DFT results

Y3Pt8Zn in R3m was studied in r2SCAN, where its interband ε2 (0.5 eV) equals 64, its interband ε2 (0.75 eV) equals 42, its interband ε2 (1 eV) equals 41, its interband ε2 (1.25 eV) equals 23, its interband ε2 (1.5 eV) equals 20 and its interband ε2 (2 eV) equals 23.
Co1 Ni1 Sb2 Zr2 in I-42d, #122 was studied in r2SCAN, where its elastic constant (C11) equals 265 GPa, its elastic constant (C12) equals 77.0 GPa, its elastic constant (C13) equals 76.3 GPa, its elastic constant (C33) equals 267 GPa, its elastic constant (C44) equals 65.3 GPa and its elastic constant (C66) equals 66.2 GPa.
Pb3U2Se8 in C2/m was studied in r2SCAN+rVV10, where its nearest neighbours (U–Se) equals 2.66 Å and its nearest neighbours (Pb–Se) equals 2.96 Å.
As measured, YMnGe (Pnma) has a volume of 19.69 Å³/atom (diffraction). YMnGe in Pnma was studied in r2SCAN, where its volume equals 20.0 Å³/atom.